Computed values

Within r2SCAN + SOC, K2SrCdSb2 (Pmc21) (remark: The undoped crystal's own electrons and holes change the coefficient by 10 μV/K or more up to 10¹⁸ per cm³ at 600 K and up to 10¹⁹ at 900 K, and the second set's often at heavier doping and lower temperature too. Those values hang on the gap, and on giving electrons and holes the same relaxation time. r2SCAN usually makes a gap too narrow. HSE06 gives these bands a gap of 0.73 eV) is found to have an undoped a-axis Seebeck coefficient at room temperature of -555 uV/K, an undoped a-axis Seebeck coefficient at 600 K of -307 uV/K, an undoped a-axis Seebeck coefficient at 900 K of -230 uV/K, a Seebeck coefficient along b at zero doping and T = 300 K of -908 uV/K, a Seebeck coefficient along b at zero doping and T = 600 K of -512 uV/K and a Seebeck coefficient along b at zero doping and T = 900 K of -364 uV/K.
Within r2SCAN+rVV10, K2WSe4 (Pnma) is found to have a distance to the convex hull of 0.0 meV per atom, a cohesive energy Ec of 3.95 eV/atom, a calculated density of 4.45 g/cm3 and an E_form (SOC) of -0.940 eV/atom.
Conduction electrons in Li5AlS4 (P21/m) was studied in r2SCAN + SOC, where its Seebeck coefficient S at T = 600 K and doping concentration 1e+18 cm⁻³ equals -561 uV/K, its Seebeck coefficient S at T = 600 K and doping concentration 1e+19 cm⁻³ equals -366 uV/K, its Seebeck coefficient S at T = 600 K and doping concentration 1e+20 cm⁻³ equals -194 uV/K and its Seebeck coefficient S at T = 600 K and doping concentration 1e+21 cm⁻³ equals -69 uV/K.
the (10-11) rhombohedral SbI3 surface (outermost layer I, subsurface I and Sb, from the bulk band edges) was studied in r2SCAN+rVV10, where its surface electron affinity (EA) equals 3.9 eV.
Within DFT (r2SCAN), PdAg2Au3 (P21/m) is found to have an average QTAIM charge of Pd of -0.02 e, an average QTAIM charge of Ag of 0.24 e and an average QTAIM charge of Au of -0.15 e.
Within DFT (r2SCAN), Ca4SbAsO (I4mm) (at 300 K) is found to have a lattice thermal conductivity along the a axis of 3.9 W m-1 K-1, a lattice thermal conductivity along the b axis of 3.9 W m-1 K-1 and a LTC along the c-axis of 2.6 W m-1 K-1.
Within DFT (r2SCAN), La-site Rh in a-O-La (40 at.% La, balance O) (averaged over sites) (remark: the same calculation in HSE06 failed its lab check; a learned potential made the glass) is found to have an E(+1/0) - E_VBM of 1.02 eV, an E(0/-1) - E_VBM of 1.67 eV and an E(-1/-2) - E_VBM of 2.26 eV.
rhombohedral Y2C(0001) on rhombohedral AlF3(0001) was studied in r2SCAN+rVV10 with HSE06 band edges (remark: this method failed a lab check: a barrier's change between two metals on one substrate), where its Schottky barrier Φn equals 1.76 eV and its Schottky barrier Φp equals 8.99 eV.
Within DFT (r2SCAN), Bi2Ge3O9 (P63/m) (for T = 300 K) is found to have a heat capacity at constant volume (Cv) of 2.08 MJ/(m³ K).
Within AMSET without the carriers' screening of phonons (r2SCAN's bands fitted to HSE06's, with spin-orbit coupling), Mg2SnGeN4 (Pmn21) is found to have a polar optical phonon (POP) fraction of intrinsic electron scattering at 900 K of 92 %, a ratio of the maximum n-type power factor along the best axis to the worst-axis power factor at the same carrier concentration (AMSET, 900 K) of 1.4, a maximum n-type power factor along the best axis at 900 K (AMSET) of 5.4 μW/(cm K²), an electron conductivity σn at 900 K (10¹⁹ electrons/cm³, AMSET) of 66 S/cm and an electron mobility at n = 10¹⁹ cm⁻³ and 900 K (AMSET) of 41 cm²/(V s).
C14H4S12 (P-1) (-1% isotropic strain within the (001) plane) was studied in HSE06+D3(BJ), where its calculated Eg (direct) equals 2.040 eV.
Within r2SCAN+U, Ba2CaCuNi2F14 (C2/c) is found to have a distance to the convex hull of 0.0 meV per atom and a calculated density of 4.79 g/cm3.
Within the study of doping limits (r2SCAN, against HSE06's band edges), CuP2 (P21/c) is found to have an n-type dopability limit below the conduction-band minimum (CBM) of 0.17 eV, a p-type dopability limit above the valence band edge of -0.81 eV and a doping limit (lesser of n-type and p-type) of -0.81 eV.
Ga3AlAs4 (Fmm2) was studied in GFN1-xTB (tight binding), where its average volume per atom equals 23 Å^3/atom.
Within DFT (r2SCAN), the O 1s core level of SiO2 (Ibam) (reference: IrO2, in space group 136) is found to have a binding energy EB (E_VBM = 0) of 529.61 eV, a shift in binding energy of -0.39 eV, an initial-state component of the XPS chemical shift of -3.84 eV and a final-state contribution to the core-level shift of 3.44 eV.
Within HISS, Tl2MnSiS4 (I-42m) (cell parameters taken from Tl2MnSiSe4) (remark: doubtful) is found to have a direction-averaged hole mass mh (harmonic mean) of 1.023 m0.
Ti4ZnC2S (P-6m2) was studied in DFT (r2SCAN), where its shortest Ti–C distance equals 2.11 Å, its shortest Ti–S distance equals 2.48 Å and its shortest Ti–Zn distance equals 2.87 Å.
Within HSE06+D3, rocksalt CsF is found to have an E_form of -2.8 eV/atom. Experiment gives it a formation enthalpy of -554.8 kJ/mol (298 K, thermochemical table).
Within DFT (r2SCAN), YInAl (P-6m2) is found to have an average QTAIM charge of Y of 1.44 e, an average QTAIM charge of In of -1.56 e and an average QTAIM charge of Al of 0.12 e.
FeU2S5 (C2/c) was studied in DFT (r2SCAN), where its √⟨u_a²⟩ of S at 298 K equals 0.085 Å, its √⟨u_b²⟩ of S at 298 K equals 0.092 Å and its root mean square atomic displacement (S, ∥ c, 298 K) equals 0.088 Å.
Within HSE12s, W4NiGaS8 (F-43m) is found to have an average volume per atom of 17 Å^3/atom.
a-Zr0.47Al0.31Hf0.11Y0.11O1.79 was studied in r2SCAN+rVV10 (remark: a learned potential made the glass), where its ε∞ equals 4.12 and its static dielectric constant equals 19.6.
Within r2SCAN+rVV10, the W(100)/single-layer WSi2N4 junction is found to have an unrelaxed work of separation W_sep of 1.035 J/m², a vertical separation dz at the interface of 2.35 Å, a work function Φ of the contact of 4.188 eV and a vacuum level shift on adding the 2D layer of -1.028 eV.
The 121Sb Mössbauer spectrum of La2Cd2SbPO2 (P4mm) was studied in DFT (r2SCAN), where its Sb isomer shift relative to InSb equals 0.37 mm/s, its e²qQ for Sb equals -6.47 mm/s, its Vzz(Sb) equals 14.8 ×10²¹ V/m² and its asymmetry parameter of the electric field gradient at Sb equals 0.00.